Mo2SeS3 in No. 187 | r2SCAN+rVV10 | bulk elastic modulus 56 GPa
C24H8 in No. 36 | HSE06 | calculated minimum direct band gap 1.66 eV | bandgap calculated with spin–orbit coupling (SOC) 1.65 eV
FeGe in No. 139 | HSE06 | calculated E_gap 0.00 eV [measured: FeGe (hexagonal kagome (CoSn type), P6/mmm): band gap = 0 eV (metallic, no gap)]
SrFe2AsP in No. 107 | r2SCAN | plasma frequency ω_p 1.22 eV | rms electron group velocity at E_F 3.34 ×10⁵ m/s | ρ_0λ product 115 ×10⁻¹⁶ Ω m² | lowest plasma frequency ω_p 1.18 eV | plasma frequency along the direction where it is highest 1.29 eV | ρλ along the most favorable axis 114 ×10⁻¹⁶ Ω m²
1H-CaAlSi | r2SCAN | pressure shift rate of the highest-frequency vibrational mode 7.3 cm-1/GPa | mode Grüneisen parameter of the highest-frequency phonon 0.88 | smallest Gruneisen parameter of phonon modes at 50 cm-1 and above 0.88 | modulus of volume elasticity 55 GPa
Rb2TlAlSb2 in No. 72 | r2SCAN+rVV10 shifted to the HSE06 gap | RI (long-wavelength limit) 3.27 | electronic contribution to the dielectric constant 10.7 | n(589 nm) 4.59 | optical birefringence (λ → ∞) 0.670 | birefringence at 589 nm 1.924 | direct optical absorption onset E_onset at 1 μm⁻¹ 1.17 eV
Na9LuSi4S12 in No. 5 | r2SCAN | closest Si–S contact distance 2.10 Å | closest Lu–S contact distance 2.73 Å | closest Na–S contact distance 2.75 Å
Ni2RuPtAl4 in No. 166 | r2SCAN | calculated E_gap 0.00 eV
ScAl3(111) on a CaPdF6(01-12) substrate | r2SCAN+rVV10 with HSE06 band edges (remark: this method failed a lab check: a barrier's change between two metals on one substrate) | n-type Schottky barrier 1.41 eV | p-type Schottky barrier 3.02 eV
Ti2O(01-11)/NbAu2(10-10) | r2SCAN+rVV10 | work of separation 3.87 J/m² | closest atomic contact across the interface 2.21 Å | contact potential difference (CPD) -0.46 eV
GdSb in Fm-3m | r2SCAN+rVV10 | reflection dip wavelength λ_dip 500 nm | R_min at the reflectivity dip 36 %
Sr2(CN2)F2 in No. 164 | r2SCAN | constant-volume specific heat capacity at 298 K 0.543 J/(g K)
Cu2ZnGeTe4 in No. 39 | HSE06 (remark: doubtful: it includes the strain energy of another functional's geometry) | formation energy per atom -0.24 eV/atom
NbPdPt in No. 47 | r2SCAN | cell volume per atom 15.7 Å^3/atom
Ca2Pd4ZnSn3 in P-4m2 | r2SCAN | modulus of rigidity 11.5 GPa | Young's modulus 33.0 GPa | Poisson's coefficient ν 0.43 | density 7.17 g/cm^3 | hydrostatic bulk modulus 80.2 GPa | universal anisotropic index 1.7
CdZn3S4 in No. 31, (2 3 0) surface | r2SCAN+rVV10 | E_surf 0.61 J/m²
a-In2O3-SnO2-GeO2 (molar ratio 35.1:48.6:16.2) | r2SCAN+rVV10 (remark: a learned potential made the glass) | harmonic phonon specific heat at 500 K 0.441 J/(g K) | harmonic phonon specific heat at 600 K 0.455 J/(g K)
Y4CuC2S in No. 187 | r2SCAN | volume-specific absorption cross-section σ_abs/V of a small sphere in H₂O (400–700 nm) 16 μm²/μm³ | volume-specific absorption cross-section σ_abs/V of a small sphere in H₂O (700–1350 nm) 3.5 μm²/μm³
Sc3NiAu2 in No. 123, Cu at the Au position (Cu_Au), substitution level 1/8 | r2SCAN | substitution energy 1.13 eV
Cs2Ba3W3Re2O20 in No. 88 | r2SCAN | cell volume per atom 18.3 Å^3/atom
fcc Ir | Eliashberg theory (on r2SCAN's linear response, with PBEsol's spin-orbit correction) | λ_ep⟨(ħω)²⟩ 147 meV² | logarithmic average phonon frequency ω_log in r2SCAN, including any spin-orbit correction 17.9 meV
LaCu4Au8 in No. 139 | r2SCAN | plasma frequency ω_p 4.66 eV | rms electron group velocity at E_F 7.24 ×10⁵ m/s | ρ_0λ product 17.2 ×10⁻¹⁶ Ω m² | lowest plasma frequency ω_p 3.96 eV | plasma frequency along the direction where it is highest 4.98 eV | ρλ along the most favorable axis 15.6 ×10⁻¹⁶ Ω m²
Rb2TlZn2F7 in No. 139 | r2SCAN | electric field gradient V_zz at Rb -0.55 ×10²¹ V/m² | η_Q(Rb) 0.00 | Rb quadrupolar coupling magnitude 1.77 MHz | highest pure quadrupole resonance frequency of rubidium 0.884 MHz | electric field gradient V_zz at Tl 0.46 ×10²¹ V/m² | η_Q(Tl) 0.00
NiSb3 in No. 204, (2 1 1) surface, top layer Ni2Sb2, then 2 Sb and, on the other side, top layer 2 Sb, then Sb | r2SCAN | mean specific surface energy 0.67 J/m² | half the trace of the mean surface stress tensor (tensile positive) 1.0 N/m